r²SCAN+rVV10 run on CFNSSn in Pnma finished: compression modulus = 18 GPa
PBEsol run on Mg6TeS5 in Pm finished: compression modulus = 52 GPa
r²SCAN+U+rVV10 run on Rh2O3(II)-type Fe2O3 in Pbcn finished: compression modulus = 220 GPa; vs experiment: Fe2O3 (corundum type (alpha), R-3c): bulk modulus = 202.7 GPa (ceramic, ultrasonic)
r2SCAN run on B7Na3O12 in P-1 finished: compression modulus = 40 GPa
PET-MAD-S 1.6 (machine-learned potential) run on ordered Zr0.5Ti0.5MoSi2 in Pm (remark: doubtful: it relaxed to a cell whose proportions differ from the given one's by over 8%) finished: compression modulus = 173 GPa
PBEsol run on CrGa8Ti4Zn3 in P4/mmm finished: compression modulus = 123 GPa
r²SCAN+rVV10 run on As2BiSn in R-3m finished: compression modulus = 73 GPa
r2SCAN run on GePN3 in P21 finished: compression modulus = 121 GPa